Formula  Symmetry  Case  Functional  Result  experimental value
YCu2O4  I41/a  -  r²SCAN  maximum magnetic moment on an individual atom 0.57 μB  -
Al2NP  R3m  -2.4% biaxial strain in the (0001) plane  PBE+D3(BJ)  cell length c 17.58 Å; ρ 2.865 g cm⁻³; average nearest-neighbor distance 2.010 Å; minimum first-shell coordination distance d_min of P 2.230 Å; distance from phosphorus to the furthest atom in its first coordination sphere 2.332 Å; strain perpendicular to the (0001) plane 1.214 %  -
Ni3C  R-3c  -  r²SCAN  G 71 GPa; modulus of elasticity 193 GPa  -
Li3AlF6  R3  -  PBEsol  static k value 7.7  -
tetragonal calcium disulfide  I4/mcm  -  r2SCAN+D3  magnetic moment per atom 0.00 Bohr magnetons per atom  -
EuRe2  Fd-3m  -  r²SCAN  G 42 GPa; modulus of elasticity 117 GPa  -
antifluorite potassium hexabromoplatinate(IV)  -  -  r²SCAN  atomic volume 31.1 Å³/atom  volume 30.80 Å³/atom (diffraction)
hexagonal yttrium oxysulfide  P63/mmc  -  rev-vdW-DF2  ρ 4.89 g cm⁻³; decomposition energy ΔEd (compound minus competing phases) 11 meV/atom  Y2O2S (P-3m1): density 4.9 g/cm³ (Tb-activated phosphor)